Simulation summary

Calculations on ZrGe2O6 (space group P-31m) (at 600 K) with r²SCAN yield a median mean free path of heat carriers of 19 nm, a median phonon group velocity (heat-carrying modes) of 4.1 km/s and a median lifetime of heat-carrying phonons of 4.3 ps.
Calculations on SrMgIn3 (space group I-4m2) with r²SCAN yield a volumetric mass density of 5.423 g/cm3, an average nearest-neighbour interatomic distance of 3.019 Å, a unit-cell edge length a of 4.702 Å, a unit cell dimension c of 12.64 Å and a mean radius of the first coordination shell around the indium site of 2.917 Å. In experiments on SrMgIn3 (I-4m2), a = 4.689, c = 12.629 Å (single crystal, single-crystal X-ray diffraction).